DFT results

Q: What does DFT-r2SCAN give for Cu3MoO3F3 (space group R3)?
A: The refractive index n⊥ for polarisation normal to c is 3.338 and the refractive index for polarisation parallel to the c-axis is 2.388.

Q: What does DFT-r2SCAN give for orthorhombic digallium triselenide?
A: The refractive index na (E ∥ a) is 2.648, the index of refraction for b-polarized light is 2.653 and the refractive index for polarisation parallel to the c-axis is 2.618.
In experiments on Ga2Se3 (F-43m), the refractive index is 2.7 (Wemple-DiDomenico fit to the index from reflectance below the gap).

Task: estimate the r²SCAN and r²SCAN+rVV10 result for C4H8ClLiO2 (space group P212121).
Answer: refractive index na (E ∥ a) 1.563, index of refraction for b-polarized light 1.536 and refractive index for polarisation parallel to the c-axis 1.536

Task: estimate the DFT-r2SCAN result for langasite-type catangasite.
Answer: refractive index n⊥ for polarisation normal to c 1.787 and refractive index for polarisation parallel to the c-axis 1.855

Q: What does DFT-r2SCAN give for AgBS2 (space group P2_1)?
A: The refractive index for light polarized at θ = 86° from z and φ = 0° from x is 2.275, the index of refraction for b-polarized light is 2.438 and the refractive index for light polarized at θ = 4° from z and φ = 180° from x is 2.659.

Q: What does r²SCAN and r²SCAN+rVV10 give for CaAu2GeSe2S2 (space group C2)?
A: The index of refraction for b-polarized light is 2.450, the refractive index for light polarized at θ = 57° from z and φ = 0° from x is 2.537 and the refractive index for light polarized at θ = 33° from z and φ = 180° from x is 2.760.

Task: estimate the DFT-r2SCAN result for BaZn2Ti2O7 (space group Imm2).
Answer: refractive index na (E ∥ a) 2.245, index of refraction for b-polarized light 2.135 and refractive index for polarisation parallel to the c-axis 2.039